First-principles data

| Compound | Space group | System | Theory | Remark | Mean atomic volume [Å³/atom] | measured |
|---|---|---|---|---|---|---|
| Mg2SiO4 | Cmc21 | at 5 GPa | rigid-ion Morse (force field) | - | 8.9 | Mg2SiO4 (Pnma) at ambient pressure: volume 10.33 Å³/atom (298 K, diffraction) |
| monoclinic Ca3InN3 | P2_1/c, no. 14 | - | DFT-r2SCAN | - | 16.6 | - |
| cubic YPd4Ge12 | Im-3, no. 204 | - | DFT-r2SCAN | - | 18.9 | - |
| TiGaO3 | R3c | - | MACE-MPA-0 (machine-learned potential) | - | 10.6 | - |
| β-pyrochlore CsOs2O6 | - | - | DFT-PBE | - | 14.9 | - |
| monoclinic Cs3KLi2P2 | Pm, no. 6 | - | PET-OMAD-S (machine-learned potential) | doubtful: it relaxed to a cell whose proportions differ from the given one's by over 8% | 32.3 | - |
| C3H6N2O | I41/a | - | r²SCAN+rVV10 | - | 7.7 | volume 7.97 Å³/atom (100 K, diffraction) |
| orthorhombic ScSi3 | Cmcm, no. 63 | - | DFT-r2SCAN | - | 16.7 | - |
| yttrium aluminum garnet (Y3Al5O12) | - | - | vdW-DF2 | - | 11.5 | volume 10.80 Å³/atom (293 K, diffraction) |
| monoclinic Sn7GeAs8Se8 | P2, no. 3 | P = 1 GPa | r²SCAN+D3(BJ) | - | 27.7 | - |
| hexagonal TaInSe2 | P-6m2, no. 187 | - | LAK | - | 25.6 | - |
| MgO | P42/mnm | - | BLYP+D3 | - | 12.9 | MgO (Fm-3m): volume 9.34 Å³/atom (diffraction) |
| FeGaO4 | I41md | - | CHGNet 0.3.0 (machine-learned potential) | - | 10.4 | - |
| orthorhombic La2Cd6SiGe | Amm2, no. 38 | - | DFT-PBEsol | - | 22.8 | - |
| cubic VCu7 | Fm-3m, no. 225 | - | r²SCAN+rVV10 | - | 11.9 | - |
| tetragonal BaIn2Te4 | P4/nbm, no. 125 | - | r²SCAN+D4 | - | 37.9 | - |
| tetragonal disodium telluride | P4/nmm, no. 129 | - | DFT-r2SCAN | - | 29.7 | Na2Te (Fm-3m): volume 32.42 Å³/atom (diffraction) |
| monoclinic RbKI2O6 | Pm, no. 6 | - | DFT (LDA) | - | 16.4 | - |
| orthorhombic VCoAl | Cmcm, no. 63 | - | DFT-r2SCAN | - | 12.1 | - |
| tetragonal LaMnAl6 | P4/mmm, no. 123 | NSP calculation | DFT-PBEsol | - | 18.7 | - |
| PtTe | P42/mmc | - | SevenNet-0 (machine-learned potential) | - | 26.6 | PtTe (P63/mmc): volume 19.93 Å³/atom (diffraction) |
| tetragonal TaHg5 | P4/mmm, no. 123 | - | DFT-PBEsol | - | 21.2 | - |
| monoclinic Ba2CaNbO6 | C2/m, no. 12 | - | DFT-PBEsol | - | 15.0 | - |
| tetragonal barium dioxide | - | - | revPBE+D3 | - | 16.8 | volume 16.33 Å³/atom (diffraction) |